{"compound": "NaInSi₂O₆ clinopyroxene", "system": "holes", "method": "HSE06 with spin–orbit coupling", "maximum PF/τ at room temperature [×10¹⁰ W/(m K² s)]": 11, "maximum PF/τ at 600 K [×10¹⁰ W/(m K² s)]": 17, "maximum PF/τ at 900 K [×10¹⁰ W/(m K² s)]": 19}
{"compound": "Hf1 S1 Se1", "system": "neutral Hf vacancy (V(Hf)) (next to 2 S and 4 Se) in a sheet, 36-atom cell", "method": "DFT (r2SCAN)", "CBM depth below vacuum [eV]": 5.04}
{"compound": "In1 Pa1 Pt6", "space_group": "P4/mmm", "method": "DFT (r2SCAN)", "electric field gradient V_zz at In [×10²¹ V/m²]": 1.10, "asymmetry parameter of the electric field gradient at In": 0.00, "magnitude of the In quadrupole coupling constant [MHz]": 20.5, "highest-frequency In NQR line [MHz]": 3.41}
{"compound": "Co1 Ir1 Mn1 Sn1", "space_group": "F-43m", "method": "DFT (PBEsol)", "near-Fermi-level density of states (DOS, window half-width ≈ 0.2 eV) [states/eV per atom]": 0.279, "average electron speed at the Fermi level [10⁵ m/s]": 5.896, "spin polarisation of the electronic states near the Fermi level [%]": 88.77, "Voigt–Reuss–Hill shear modulus [GPa]": 67.56, "VRH Young's modulus [GPa]": 182.8, "single-crystal elastic constant C11 [GPa]": 251.7}
{"compound": "Al1 Mg2 Nb1 O6", "space_group": "R3", "method": "G0W0 with the Bethe-Salpeter equation (from r2SCAN)", "lowest G₀W₀-BSE excitation energy at Q = 0 [eV]": 4.72, "computed electron–hole binding energy counted in the optical gap E_opt [eV]": 1.49}
{"compound": "Ag5 La1 S4", "space_group": "C2/m", "method": "r2SCAN shifted to the HSE06 gap", "n_∞": 2.74, "high-frequency relative permittivity": 7.53, "RI at 589 nm": 2.90, "zero-frequency electronic birefringence Δn(0)": 0.114, "birefringence Δn at 589 nm": 0.091, "photon energy at which the direct absorption coefficient reaches 1 μm⁻¹ [eV]": 1.19}
{"compound": "CaCd2Sb2", "space_group": "P-3m1", "system": "electrons", "method": "HSE06 with spin–orbit coupling", "600 K Seebeck coefficient when doped to 1e+18 carriers per cubic centimeter [uV/K]": -545, "600 K Seebeck coefficient when doped to 1e+19 carriers per cubic centimeter [uV/K]": -359, "600 K Seebeck coefficient when doped to 1e+20 carriers per cubic centimeter [uV/K]": -183, "600 K Seebeck coefficient when doped to 1e+21 carriers per cubic centimeter [uV/K]": -56}
{"compound": "CuSn(SO4)2", "space_group": "P-1", "method": "r2SCAN+U", "average atomic basin volume of copper from Bader analysis [Å^3]": 9.1, "average atomic basin volume of tin from Bader analysis [Å^3]": 19.4, "average atomic basin volume of sulfur from Bader analysis [Å^3]": 3.4, "average atomic basin volume of oxygen from Bader analysis [Å^3]": 13.4}
{"compound": "Hf7 N9 Nb2", "space_group": "Fm-3m", "method": "DFT (PBEsol)", "volume [A^3/atom]": 11.2}
{"compound": "Ga1 N1 Pd1 Sr2", "space_group": "P2₁/m", "method": "DFT (r2SCAN)", "elastic stiffness C44 [GPa]": 19.7, "elastic stiffness C55 [GPa]": 26.0, "elastic stiffness C66 [GPa]": 15.6, "elastic stiffness C15 [GPa]": -5.9, "elastic stiffness C25 [GPa]": 0.0, "elastic stiffness C35 [GPa]": 11.1}
{"compound": "La2NiIrGa", "space_group": "P4/nmm", "method": "DFT (r2SCAN)", "average Bader charge of La [e]": 1.41, "average Bader charge of Ni [e]": -0.55, "average Bader charge of Ir [e]": -1.73, "average Bader charge of Ga [e]": -0.54}
{"compound": "MgB2C2", "space_group": "Cmce", "method": "r2SCAN shifted to the HSE06 gap", "computed excess of the optical onset over the energy gap [eV]": 0.32, "photon energy at which the direct absorption coefficient reaches 10 μm⁻¹ [eV]": 2.37, "direct-transition absorption coefficient α(589 nm) [per μm]": 0.031, "ideal solar conversion efficiency of a 0.5 micron thick PV cell without phonon-assisted absorption [%]": 15.5}
{"compound": "PtP2S6", "space_group": "C2", "system": "F on S's site, site 4c at 0.24 -0.0 0.76", "method": "r2SCAN+rVV10 with HSE06 band edges", "zero-phonon line for electron capture in charge state +1 [eV]": 1.24, "lattice reorganization energy λ (e⁻ capture, initial q = +1) [eV]": 0.17, "average vibrational quantum for electron capture by a centre of charge +1 [meV]": 40, "lower-bound Huang-Rhys factor for capture of an electron by the defect with charge +1": 4.2, "configuration-coordinate crossing-point barrier for electron capture by the +1 charge state [eV]": 1.71, "luminescence peak if a centre of charge +1 captures an electron radiatively [eV]": 1.07}
{"compound": "1T-SnSe₂", "space_group": "P-3m1", "system": "temperature: 300", "method": "r2SCAN+rVV10", "c-axis lattice thermal conductivity at room temperature from the Boltzmann transport equation with r2SCAN [W/(m·K)]": 1.51, "lab value": "thermal conductivity 0.9 W/(m K) (single crystal, along c, 300 K, laser flash)"}
{"compound": "C22H32N4O4", "space_group": "P-1", "method": "r2SCAN+rVV10", "elastic stiffness C45 [GPa]": 0.1, "elastic stiffness C46 [GPa]": -2.6, "elastic stiffness C56 [GPa]": -0.1}
{"compound": "pyrite-type PdN2", "space_group": "Pa-3", "method": "DFT (r2SCAN)", "lattice parameter a [Å]": 5.020}